Simulation summary

In experiments on ZrMo2O8 (C2/c), the volume is 13.00 Å³/atom (diffraction). r²SCAN+U gives cubic zirconium molybdate [P213] a volume of 17.7 A^3/atom.